Computed values

In experiments on NbTaTi (alloy, Im-3m), the Debye temperature is 222 K (calorimetric, T³ term of normal-state heat capacity). With PET-OMat-S (machine-learned potential), we obtain for NbTaTi (I4mm) an elastic constant C44 of 6.11 GPa, a Poisson's ratio (Hill average) of 0.448, a longitudinal speed of sound in a polycrystal of 3.873 km/s, a transverse speed of sound in a polycrystal of 1.187 km/s and an elastic Debye temperature of 153.8 K.

With r2SCAN, we obtain for Rh2FeNb3 (P4/mmm) (remark: doubtful) an elastic constant C44 of 58.56 GPa, a Poisson's ratio (Hill average) of 0.383, a longitudinal speed of sound in a polycrystal of 5.369 km/s, a transverse speed of sound in a polycrystal of 2.341 km/s and an elastic Debye temperature of 316.7 K.

Calculations on Co2RuScC (P4/mmm) with PET-OMat-S (machine-learned potential) yield an elastic constant C44 of 103.1 GPa, a Poisson's ratio (Hill average) of 0.274, a longitudinal speed of sound in a polycrystal of 6.765 km/s, a transverse speed of sound in a polycrystal of 3.776 km/s and an elastic Debye temperature of 547.5 K.

With PET-OMat-S (machine-learned potential), we obtain for Pt4Co3Mo (I4/mmm) an elastic constant C44 of 123.6 GPa, a highest zone-centre vibration of the computed cell of 245.0 cm⁻¹, a Poisson's ratio (Hill average) of 0.268, a longitudinal speed of sound in a polycrystal of 4.538 km/s, a transverse speed of sound in a polycrystal of 2.553 km/s and an elastic Debye temperature of 352.0 K.